We ran r2SCAN+rVV10 on aluminum selenide (Al$_2$Se$_3$) in Cc and found that its heat of formation is -1.0 eV/atom. Measurements on it find a formation enthalpy of -569 kJ/mol (298 K, thermochemical tables).

When a (1 2 0) slab of intermetallic Cs$_3$AuSn$_4$ in Pmmn is calculated with DFT (r2SCAN), the γ$_{surf}$ is 0.2 J/m^2.

When intermetallic Mg$_3$ZrRh$_4$ in R-3m is calculated with DFT (r2SCAN), the interband contribution to ε$_2$ at 0.5 eV is 27, the interband contribution to ε$_2$ at 0.75 eV is 53, the interband contribution to ε$_2$ at 1 eV is 23, the interband contribution to ε$_2$ at 1.25 eV is 20, the interband contribution to ε$_2$ at 1.5 eV is 23 and the interband contribution to ε$_2$ at 2 eV is 15.

When Li2Pb9(P4O13)2(P2O7)2 in P-1 is calculated with hybrid DFT (HSE06), the calculated band gap E$_g$ is 5.3 eV.

We ran DFT (r2SCAN) on intermetallic ZrCu$_2$Ga in Fm-3m (uniaxially strained by -1.5% along [111]) and found that its softest optical mode frequency at q = 0 (negative if unstable) is 136.9 1/cm.

We ran DFT (r2SCAN) on As on Si's site next to interstitial Si in diamond cubic Si in Fd-3m (remark: As_Si–Si_i(0) has rearranged away from the named sites; As_Si–Si_i(-1) has rearranged away from the named sites) and found that its trap level E$_t$ − E$_v$ (0/1−) is 0.52 eV.

We ran DFT (r2SCAN) on strontium calcium fluoride (SrCa$_2$F$_6$) in I4/mmm and found that its ΔE$_{hull}$ is 14 meV/atom, its E$_{coh}$ per atom is 5.48 eV/atom and its volumetric mass density is 3.63 g/cm³.

We ran optB86b-vdW on Mn replacing Fe in intermetallic FeAl$_6$ in Cmcm (site fraction 1/4) (remark: doubtful: it includes the strain energy of another functional's geometry) and found that its ΔE$_{sub}$ is 0.1 eV.

When a Ba$_3$P$_4$ (110)/GaTe (20-1) stack is calculated with r2SCAN+rVV10, the work of separation is 0.31 J/m^2, the shortest interatomic distance across the interface is 3.52 Å and the interface dipole barrier is -0.60 eV.

We ran DFT (r2SCAN) on MnHC$_2$O$_3$ in P2$_1$/c and found that its conduction-band effective mass along a is 1.3 m_0.

We ran DFT (r2SCAN) on a (10-11) slab of intermetallic Ti$_3$Ru$_4$Zn in R-3m (top layer a half layer of Zn, then Ru) and found that its γ$_{surf}$ is 2.6 J/m^2.

We ran DFT (r2SCAN) on zinc vanadium selenide (ZnV$_2$Se$_4$) in C2/m (biaxially strained by +1.5% in the (001) plane) and found that its density of states within about 0.2 eV of the Fermi energy is 0.423 states/eV per atom, its strain energy E$_s$ is 3.653 meV/atom and its mean in-plane normal stress in the tension-positive convention is 2.081 GPa.

We ran r2SCAN+rVV10 on a (0001) slab of tantalum nickel selenide (Ta$_2$NiSe$_6$) in P-3m1 and found that its vacuum work function is 5.6 eV.

When Al$_3$Sr/amorphous HfO$_2$ is calculated with r2SCAN with HSE06 band edges (remark: a learned potential made the glass; doubtful), the p-type Schottky barrier is 4.657 eV.

We ran r2SCAN+rVV10 on platinum chromium telluride (PtCrTe$_4$) in P2/m and found that its largest sphere-integrated spin magnetisation is 3.05 μB.

When YAlO$_3$ (100) on Rh$_2$O$_3$ (001) is calculated with r2SCAN+rVV10 with HSE06 band edges, the valence band offset of the film with respect to the substrate is -1.72 eV and the conduction band offset of the film with respect to the substrate is 3.08 eV.

When HfV$_2$SiC$_4$ in P3m1 (under 4 GPa pressure) is calculated with hybrid DFT (HSE06), the density of states within about 0.2 eV of the Fermi energy is 0.225 states/eV per atom.

We ran DFT (r2SCAN) on lead oxide (Pb$_3$O$_4$) in Pbam (uniaxially strained by +1.5% along [010]) and found that its softest optical mode frequency at q = 0 (negative if unstable) is 31.22 1/cm, its average ε$_∞$ is 5.878 and its n$_∞$ (orientational average) is 2.425. Experiment gives unstrained Pb3O4 (P42/mbc) a refractive index of 2.42 (at 671 nm, mineralogical index in lithium light).

We ran DFT (r2SCAN) on intermetallic V$_5$Mo$_4$Zn in P4/mmm and found that its L* is 81, its CIELAB red-green coordinate a* is 0.00, its CIE b* is 3 and its C*$_{ab}$ is 3.

We ran Boltzmann equation in r2SCAN on MgAgAs in Pnma and found that its average frequency-normalised phonon broadening at 300 K at the r2SCAN level is 11.8 %.

We ran PET-OMAD-S (machine-learned potential) on intermetallic Zr$_4$CuGa in I422 and found that its B$_0$ is 100 GPa.

We ran r2SCAN+U on strontium iron fluoride (Sr$_2$FeF$_6$) in P2$_1$/c and found that its m$_e$* (DOS) is 27 m_0, its effective DOS N$_c$ (T = 300 K) is 3.5e+21 cm^-3, its energy offset of the next same-spin conduction band is 0.00 eV, its exchange splitting between the conduction band minima of the two spin channels is 0.26 eV, its m*$_{DOS}$,h is 26 m_0 and its hole effective density of states (Nv) at 300 K is 3.3e+21 cm^-3.

When intermetallic Y$_2$NiPdGa$_4$ in Amm2 is calculated with DFT (r2SCAN), the electric field gradient (EFG) V$_{zz}$ at nickel nuclei is 3.00 ×10²¹ V/m², the EFG asymmetry (Ni) is 0.66, the size of the Ni NMR quadrupolar coupling C$_Q$ is 11.8 MHz, the highest-frequency Ni NQR line is 6.30 MHz, the electric field gradient (EFG) V$_{zz}$ at palladium nuclei is 3.98 ×10²¹ V/m² and the EFG asymmetry (Pd) is 0.74.

When Heusler Ni$_2$MnSn is calculated with DFT (r2SCAN), the volume-normalised absorption cross-section of a small spherical particle in water over 400–700 nm is 17 μm²/μm³ and the volume-normalised absorption cross-section of a small spherical particle in water over 700–1350 nm is 9.8 μm²/μm³.

When YZr2N3 in Immm is calculated with DFT (r2SCAN), the mean atomic volume is 13 Å3/atom.

When Sr3Pd2Sn3 in C2/m is calculated with DFT (r2SCAN), the volume-normalised absorption cross-section of a small spherical particle in water over 400–700 nm is 30 μm²/μm³ and the volume-normalised absorption cross-section of a small spherical particle in water over 700–1350 nm is 6.8 μm²/μm³.

When intermetallic Ti$_3$TcRu$_2$ in Cmmm is calculated with DFT (r2SCAN), the B$_0$ is 225 GPa.

When Ca2ScTaN4 in P2/m is calculated with DFT (r2SCAN), the conduction-band effective mass along b is 0.19 m_0, the electron effective mass along [101] is 0.25 m_0 and the m$_e$* at 3° from [10−1] is 1.6 m_0.

We ran r2SCAN+rVV10 on Ba7Bi3N2 in Cmmm and found that its Fermi-level DOS including spin-orbit effects is 0.33 per eV per atom.

When the (10-12) surface of ScNb2B6 in P6/mmm is calculated with DFT (r2SCAN), the γ$_{surf}$ is 2.9 J/m^2.

We ran PET-OMat-S (machine-learned potential) on calcium yttrium copper germanide (CaYCu$_2$Ge$_2$) in P-3m1 and found that its softest optical mode frequency at q = 0 (negative if unstable) is 55.79 1/cm.

We ran DFT (r2SCAN) on MnTa4C2S4 in P2/m (remark: metallic, and in good metals electrons carry most of the heat) and found that its Pugh ratio (K/G) is 1.61, its speed of sound (longitudinal) is 4.96 km s⁻¹, its v$_t$ is 2.89 km s⁻¹, its mean sound speed is 3.21 km s⁻¹, its T$_{Debye}$ is 384 K and its minimum phonon thermal conductivity is 0.97 W/(m·K).